Calculated properties

| compound | space group | system | method | result | expt. |
|---|---|---|---|---|---|
| HfMn₂ | P6₃/mmc | - | DFT (r2SCAN) | V/N 15.8 Å³ per atom | volume = 14.79 Å³/atom (diffraction) |
| LaAg₂F₁₁ | Ibam | - | r²SCAN shifted to the HSE06 gap | theoretical optical absorption onset relative to E_g 0.23 eV; direct optical absorption onset E_onset at 10 μm⁻¹ 3.78 eV; direct absorption coefficient at 589 nm 0.76 per μm; ideal solar conversion efficiency of a 0.5 micron thick PV cell without phonon-assisted absorption 13.4 % | - |
| AuCu₂GaS₄ | I4̄2m | - | PET-OMat-S (machine-learned potential) | bulk elastic modulus 76 GPa | - |
| TiMnFeAl | F4̄3m | double counting: fixed, bands: r2scan, kelvin: 600 | r²SCAN+DMFT at 600 K with a fixed double counting, paramagnetic | paramagnetic DMFT band gap 0.0 eV; maximum single-axis long-lived local moment of the paramagnetic phase from DMFT 1.73 Bohr magnetons; maximum DMFT instantaneous local moment √⟨m_z²⟩ 2.43 Bohr magnetons | - |
| inverse Heusler Fe₂NiGa | - | - | hybrid DFT (HSE06) | DOS within ~0.2 eV of E_F 0.480 states/eV per atom; electron spin polarization in an energy window around E_F -47.05 %; largest on-site spin moment 3.120 Bohr magnetons | - |
| Sr₂Mn₃(HPO₄)₂(PO₄)₂ | P2₁/c | at 300 K | r²SCAN+U | lattice thermal conductivity along the a axis 1.1 W m-1 K-1; LTC along the b-axis 0.90 W m-1 K-1; κ_ph ∥ c 1.4 W m-1 K-1 | - |
| Ni₂CoFe₃(PO₄)₆ | R3 | - | r²SCAN+U | plasma frequency 1.08 eV; rms electron group velocity at E_F 1.10 ×10⁵ m/s; product of electrical resistivity ρ and carrier mean free path λ 50.7 ×10⁻¹⁶ Ω m²; smallest principal plasma frequency 0.85 eV; largest principal plasma frequency 1.17 eV; ρ_0λ along the best axis 44.5 ×10⁻¹⁶ Ω m² | - |
| Zn4STe3 | P1 | neutral S vacancy, 32-atom cell, from the pure elements | DFT (r2SCAN) | E_form 3.65 eV | - |
| Cr₅Rh₆Cu | Immm | - | DFT (r2SCAN) | electric field gradient V_zz at Cu -0.86 ×10²¹ V/m²; Cu-site field-gradient asymmetry parameter 0.93; absolute value of eQV_zz/h at the copper nucleus 4.55 MHz; max. NQR freq. (Cu) 2.58 MHz | - |
| Hf₆AuAs₂ | P6̄2m | - | DFT (r2SCAN) | bare intraband plasma frequency ħω_p 3.30 eV; minimum unscreened ħω_p over polarizations 1.97 eV; first (lowest) plasmon energy 18.05 eV; solar-weighted absorptance of an optically thick sample 45 %; daylight transmission at 10 nm thickness 22 %; hyperbolic spectral bandwidth Δ(ħω) 0.00 eV | - |
| YHf₂Co₃ | P4/mmm | - | DFT (r2SCAN) | ΔH_f -0.32 eV atom⁻¹ | - |
| Bi₂Te₃ (bismuth(III) telluride) | P3̄1c | - | optB86b-vdW | exfoliation energy (E_exf) 17.1 meV/Å^2 | - |